Computed values

formula  symmetry  system  theory  remark  result  measured
4H-carborundum  P6_3mc, #186  initial structure: P63mc, variant 2  MEAM (force field)  -  volume 10 Å³/atom  SiC (51-layer polytype, R3m): volume = 10.34 Å³/atom (diffraction)
LaThTe6  Amm2, #38  -  r²SCAN  -  magnetic moment 0.0 μB/atom  -
Na3AgO2  Ibam, #72  holes in the valence band  HSE06 + SOC  -  highest power factor over relaxation time (300 K) 6.7 ×10¹⁰ W/(m K² s); highest power factor over relaxation time (600 K) 21 ×10¹⁰ W/(m K² s); highest power factor over relaxation time (900 K) 33 ×10¹⁰ W/(m K² s)  -
Ta2PtTe7  C2/m, #12  -  r2SCAN+rVV10  -  mean Bader charge (Pt) -0.61 e; mean Bader charge (Ta) 1.41 e; mean Bader charge (Te) -0.31 e  -
LiGdNiPb  F-43m, #216  155Gd Mössbauer effect  r²SCAN  -  isomer shift against a source in SmPd3 (Gd) 0.39 mm/s; quadrupole coupling (Gd) -0.06 mm/s; field gradient Vzz (Gd) -0.141 ×10²¹ V/m²; field gradient's asymmetry (Gd) 0.00  -
CsMgN3O6  R3  -  r²SCAN  without LO-TO splitting  highest zone-center phonon 1422 cm-1  -
Ag2InGaO4  P-3m1, #164  -  r²SCAN  -  distance to the next valence band 0.00 eV  -
La4CoAu  C2/c  -  r²SCAN  -  mean Bader basin volume (La) 29.6 Å³; mean Bader basin volume (Co) 28.4 Å³; mean Bader basin volume (Au) 39.7 Å³  -
Yb4OCl6  P63mc  at 300 K  r²SCAN  -  cubic forces at classical thermal displacements percent of harmonic 21; four phonon percent of heat carrying phonons scattering 19; tunnelling percent of conductivity 36  -
Zr2TaFe  P4mm  -  r²SCAN  -  Curie Weiss temperature 589 K  -
smithsonite (ZnCO3)  R-3c  Cu on Zn's site  r2SCAN with HSE06 band edges  -  transition level above valence band (0/-1) 3.42 eV; transition level below conduction band (0/-1) 2.40 eV  -
rhombohedral boron nitride  -  +1.5% [1-100]/[11-20] shear strain  HSE06  -  calculated smallest direct gap 6.109 eV  BN (hexagonal (layered), P63/mmc): smallest direct gap = 6.42 eV (film, 300 K, photocurrent excitation spectroscopy)